Within DFT-r2SCAN, Pd2ZnIn4 (#166) is found to have an In 5p electron count per atom (filled states) of 2.0 and an indium 5p band centre (filled states only, Fermi level at zero) of -3.08 eV. Within r2SCAN+rVV10, FeNi (101) (P4/mmm) on SrMg2Bi2 (0001) (P-3m1) is found to have a shortest interatomic distance across the interface of 2.39 Å and an interface dipole (ID) of 1.81 eV. Within PBEsol with spin–orbit coupling, PtSi2 (Pnnm) is found to have a relative increase in electrical resistivity with temperature at 300 K of 0.39 % per K, a 77 K resistivity of 3.7 μΩ cm, a ρ_wire (8 nm, 300 K, best of three axes) of 26 μΩ cm, a current-weighted electron mean free path at 300 K of 7.7 nm, a Drude lifetime τD at T = 300 K of 12 fs and an electronic thermal conductivity from the Wiedemann–Franz law at 300 K of 27 W/(m K). ZrTaNbMoS8 (#6) ((2+2) SL) was studied in optPBE-vdW, where its near-Fermi-level density of states (DOS, window half-width ≈ 0.4 eV) equals 0.516 states/eV per atom, its spin polarisation in the vicinity of the Fermi level equals 8.00 % and its largest atomic spin magnetic moment equals 0.385 μ_B. MgS (#186) (300 K) was studied in DFT-r2SCAN, where its phononic part of the thermal conductivity for heat flow along the crystallographic a axis equals 32 W/(m K), its lattice thermal conductivity κl in the b direction equals 32 W/(m K) and its lattice thermal conductivity along the c axis equals 23 W/(m K). Within r2SCAN+U, Ba3LaFe2O9 (#164) is found to have a formation energy of -2.45 eV/atom. ZnV3O8 (#45) was studied in r2SCAN+U, where its electron effective mass equals 5.90 m_e. Ba3Ir2Sn4 (#12) was studied in DFT-r2SCAN, where its atomic volume equals 30.2 Å^3/atom. Within r2SCAN+rVV10, SiC9 glass (2.062 g/cc) (remark: a learned potential made the glass) is found to have an elastic modulus (E) of 198 GPa, a mean coordination number of 3.17, a bond length averaged over all bonds of 1.550 Å, an energy of formation ΔEf of 0.570 eV/atom and a pressure P of -1.0 GPa. V6Mo5Ni (#71) was studied in DFT-r2SCAN, where its real part of the dielectric function at 633 nm equals -8.1 and its dielectric loss factor ε″ at 633 nm wavelength equals 31. YS2Cl2 (#2) was studied in r2SCAN+rVV10, where its energy above hull (E_hull) equals 70 meV atom⁻¹, its atomisation energy per atom equals 4.40 eV/atom and its density equals 2.63 g/cm^3. Within DFT (LDA), ordered Cd0.2Zn0.8Te (#156) (under biaxial strain of +2% in the (0001) plane, other dimensions fixed) is found to have a calculated VBM–CBM gap of 0.67 eV. Within DFT-r2SCAN, SmCoGe2 (Cmcm) is found to have a 450 nm reflectance of 41 %, a 550 nm reflectance of 39 %, a 633 nm reflectance of 41 % and a 650 nm reflectance of 42 %. 21R-SiC was studied in GFN1-xTB (tight binding), where its atomic volume equals 11.3 Å^3/atom. Experimentally, SiC (P3m1) has a volume of 10.35 Å³/atom (diffraction). BaGa4Te7 (Pmn21) was studied in DFT-HSE06, where its calculated VBM–CBM gap equals 1.62 eV. Within r2SCAN with HSE06 band edges, the point defect Al_Ti in defect spinel Zn2Ti3O8 (remark: further charges may be stable) is found to have a zero-phonon line (ZPL) for electron capture at q = 0 of 3.31 eV, a relaxation energy for electron capture in charge state 0 of 1.20 eV, a ⟨ħω⟩ (e⁻ capture, initial q = 0) of 56 meV, a Huang–Rhys factor S (lower bound, electron capture, q = 0) of 21.4, a classical electron capture barrier for charge state 0 of 0.94 eV and an Eem (radiative e⁻ capture, initial charge 0) of 2.12 eV. Co4TeO8 (#2) was studied in r2SCAN+U, where its electron effective mass mn* (density of states) equals 2.8 m_e, its 300 K effective density of conduction-band states NC equals 1.2e+20 per cm³, its energy separation to the next conduction band of the same spin equals 0.03 eV, its energy of the opposite-spin conduction band minimum above the CBM equals 0.26 eV, its mh equals 2.8 m_e and its hole DOS mass mdh equals 2.5 m_e. C12H9N3O2S (#2) was studied in r2SCAN+rVV10, where its hole effective mass at 12° from the c axis equals 11 m_e, its hole mass 7° off the bc-plane normal equals 31 m_e and its hole effective mass mh* at 20° from the b* axis equals 46 m_e. CsPrMo2O8 (#49) was studied in DFT-r2SCAN, where its static dielectric constant ε0 equals 9.5. Within r2SCAN with spin–orbit coupling, holes in the valence band of BaAg2SnTeS3 (#1) (remark: The undoped crystal's own electrons and holes change the coefficient by 10 μV/K or more up to 10¹⁸ per cm³ at 900 K, and the second set's often at heavier doping and lower temperature too. Those values hang on the gap, and on giving electrons and holes the same relaxation time. r2SCAN usually makes a gap too narrow. HSE06 gives these bands a gap of 1.31 eV) is found to have a Seebeck coefficient S at T = 600 K and doping concentration 1e+18 cm⁻³ of 498 uV/K, a Seebeck coefficient S at T = 600 K and doping concentration 1e+19 cm⁻³ of 302 uV/K and a Seebeck coefficient S at T = 600 K and doping concentration 1e+20 cm⁻³ of 129 uV/K. Y3Rh4Si4 (#71) was studied in DFT-r2SCAN, where its density of states at the Fermi energy equals 0.46 per eV per atom. Within r2SCAN with spin–orbit coupling, Ti3MnNi2Ga3 (P-62m) is found to have a local orbital moment on Ni for spin quantisation along the c axis of 0.001 μ_B. ordered In0.5Al0.5P0.5As0.5 (#160) was studied in DFT-PBEsol, where its atomic volume equals 24.1 Å^3/atom. SrGe6N8 (#44) was studied in DFT-r2SCAN, where its elastic constant C44 equals 56.3 GPa, its elastic constant C55 equals 80.8 GPa and its elastic constant C66 equals 60.3 GPa. Within r2SCAN with spin–orbit coupling, free carriers (electrons) in BaBi2F8 (#12) is found to have a Seebeck coefficient S at T = 900 K and doping concentration 1e+18 cm⁻³ of -794 uV/K, a Seebeck coefficient S at T = 900 K and doping concentration 1e+19 cm⁻³ of -595 uV/K, a Seebeck coefficient S at T = 900 K and doping concentration 1e+20 cm⁻³ of -396 uV/K and a Seebeck coefficient S at T = 900 K and doping concentration 1e+21 cm⁻³ of -196 uV/K. Within r2SCAN with spin–orbit coupling, Ba2MgBi2 (#36) (remark: The undoped crystal's own electrons and holes change the coefficient by 10 μV/K or more up to 10¹⁸ per cm³ at 600 K and up to 10¹⁹ at 900 K, and the second set's often at heavier doping and lower temperature too. Those values hang on the gap, and on giving electrons and holes the same relaxation time. r2SCAN usually makes a gap too narrow. HSE06 gives these bands a gap of 0.47 eV) is found to have a σa/τ (undoped, 300 K) of 0.00017 ×10¹⁸ per Ω m s, a σa/τ (undoped, 600 K) of 0.055 ×10¹⁸ per Ω m s, a σa/τ (undoped, 900 K) of 0.50 ×10¹⁸ per Ω m s, an intrinsic b-axis conductivity normalised by the relaxation time τ at 300 K of 7.1e-05 ×10¹⁸ per Ω m s, an intrinsic b-axis conductivity normalised by the relaxation time τ at 600 K of 0.019 ×10¹⁸ per Ω m s and an intrinsic b-axis conductivity normalised by the relaxation time τ at 900 K of 0.15 ×10¹⁸ per Ω m s. Tb2GeTaN5 (#36) was studied in DFT-r2SCAN, where its electron effective mass mn* (density of states) equals 0.50 m_e, its 300 K effective density of conduction-band states NC equals 8.8e+18 per cm³, its energy distance from the lowest conduction band to the next equals 1.08 eV, its mh equals 0.89 m_e, its hole DOS mass mdh equals 0.92 m_e and its VB effective density of states at 300 K equals 2.2e+19 per cm³. orthorhombic Bi4Ti3O12 (#41) was studied in DFT-r2SCAN, where its c-axis electron effective mass equals 1.0 m_e and its electron effective mass along the a axis equals 1.3 m_e. Within DFT-r2SCAN, Sc2Mg2Cu3 (R-3m) is found to have an electric field gradient Vzz at Sc of 3.02 ×10²¹ V/m², a ηQ(Sc) of 0.00, an absolute value of the nuclear quadrupole coupling constant of scandium of 16.1 MHz, a highest-frequency Sc NQR line of 3.44 MHz, an electric field gradient Vzz at Mg of -0.96 ×10²¹ V/m² and a ηQ(Mg) of 0.00. Within SevenNet-0 (machine-learned potential), Y3Ni2AgAl3 (#189) is found to have a lowest optical-branch frequency at the BZ center (negative for an imaginary mode) of 74.06 1/cm. Within DFT-r2SCAN, Cr2FeAl (#216) is found to have a calculated VBM–CBM gap of 0.10 eV. NiSi on GaSb (100) was studied in DFT-r2SCAN, where its γ_int equals 1.23 J/m^2.